1. MgNi(TeO3)2 (C2/c): HSE maximum absolute local magnetic moment on Ni (atomic-sphere integration) 1.72 Bohr magnetons
2. monoclinic Zn2SrRb2SeS3 (Cm): r²SCAN nearest-neighbor distance averaged over S atoms 2.322 Å, nearest-neighbor distance averaged over Se atoms 2.546 Å
3. tetragonal BiCaK (P4/nmm): GGA-PBEsol lowest zone-center optical phonon frequency (negative if imaginary) 53.49 cm-1
4. tetragonal AlGaAg6 (P4/mmm): r²SCAN average imaginary part of the interband relative permittivity (800–2500 nm) 23
5. Rb2PdOSe (Imm2): r²SCAN lowest zone-center optical phonon frequency (negative if imaginary) 50.54 cm-1
6. orthorhombic IrMo2Ta3 (Cmmm): r²SCAN plasma energy 4.50 eV, rms electron group velocity at EF 6.00 ×10⁵ m/s, ρ0 × λ 15.3 ×10⁻¹⁶ Ω m², lowest Drude plasma frequency 4.18 eV, largest principal value of ωp 4.80 eV, ρλ product along the best axis 13.2 ×10⁻¹⁶ Ω m²
7. monoclinic tin thiohypodiphosphate (P2_1/c), (0 1 0) surface: r2SCAN+rVV10 surface energy 0.26 J/m²
8. Ru2Ir (Cmcm): r²SCAN V/N 13.7 Å3/atom
9. orthorhombic W4TiB6 (Cmmm), (1 1 0) surface, outermost layer a half-occupied layer of B, subsurface W, B and W: r²SCAN workfunction 4.62 eV
10. triclinic Yb2Te5O13 (P-1): r²SCAN calculated VBM–CBM gap 0.56 eV
11. rhombohedral Sc3CeRb3Se8 (R-3m): r2SCAN+rVV10 energy separation between the two highest valence bands 0.00 eV
12. orthorhombic CdSiAsP (I2_12_12_1), phosphorus vacancy: HSE (remark: further charges may be stable) (3+/+) thermodynamic transition level above the valence band edge 0.21 eV, (3+/+) thermodynamic transition level below the conduction band edge 1.63 eV, (+/0) thermodynamic transition level above the valence band edge 0.67 eV, (+/0) thermodynamic transition level below the conduction band edge 1.18 eV, (0/-) thermodynamic transition level above the valence band edge 0.79 eV, (0/-) thermodynamic transition level below the conduction band edge 1.06 eV
13. monoclinic Zn3Ag9La (C2/m): r²SCAN ε2 at 0.5 eV excluding the intraband (Drude) term 107, ε2 at 0.75 eV excluding the intraband (Drude) term 67, ε2 at 1 eV excluding the intraband (Drude) term 49, ε2 at 1.25 eV excluding the intraband (Drude) term 33, ε2 at 1.5 eV excluding the intraband (Drude) term 21, ε2 at 2 eV excluding the intraband (Drude) term 10
14. rhombohedral Sn4PbSe5 (R-3m): PET-OMat-S (machine-learned potential) C44 38.78 GPa, VRH Poisson's ratio 0.291, longitudinal sound speed in the polycrystalline material 3.486 km/s, vt (polycrystal) 1.893 km/s, ΘD (elastic) 206.6 K
15. monoclinic Zn6Rh3Ni (P2_1/m): r²SCAN calculated VBM–CBM gap 0.00 eV
16. cubic SrTiO3 (110) with a cubic HgF2 (110) overlayer: r2SCAN+rVV10 work of separation 1.83 J/m², shortest interatomic distance across the interface 1.99 Å
17. orthorhombic MgK2SiO4 (Pca2_1): r2SCAN shifted to the HSE06 gap refractive index extrapolated to infinite wavelength 1.58, electronic contribution to the dielectric constant 2.48, refractive index n (λ = 589 nm) 1.59, long-wavelength refractive-index anisotropy 0.000, birefringence (λ = 589 nm) 0.000, reciprocal dispersive power 64
18. Al4SiO8 (C2/m), Si vacancy: r2SCAN with HSE06 band edges (remark: further charges may be stable) free-to-bound emission linewidth at 300 K (electron capture in charge state -3) 0.81 eV
19. orthorhombic barium metaniobate (Pmma), +1.6% equibiaxial strain in (010), other strain components zero: r²SCAN calculated minimum direct band gap 2.921 eV [experiment: unstrained BaNb2O6 (C2221): band gap = 3.84 eV (powder, diffuse reflectance)]
20. D024 HfPt3 (P63/mmc): r²SCAN Hf RMS displacement per axis at 298 K 0.059 Å, Pt RMS displacement per axis at 298 K 0.060 Å
21. rhombohedral Ti3ZrBa4O12 (R-3m), conduction-band electrons: r2SCAN+SOC thermopower S with 1e+18 carriers/cm³ at 900 K -656 μV/K, thermopower S with 1e+19 carriers/cm³ at 900 K -459 μV/K, thermopower S with 1e+20 carriers/cm³ at 900 K -271 μV/K, thermopower S with 1e+21 carriers/cm³ at 900 K -135 μV/K
22. cubic ThRh3 (110)/rhombohedral Ba2BiSbO6 (11-20): r2SCAN+rVV10 with HSE06 band edges (remark: this method failed a lab check: a barrier's change between two metals on one substrate) hole barrier height 1.91 eV
23. wurtzite GaN (P63mc), S on N's site next to Si on Ga's site: HSE (remark: shallow levels aren't counted) only stable defect charge 2 e
24. triclinic Nb2CuS5O (P1): optPBE-vdW calculated VBM–CBM gap 0.00 eV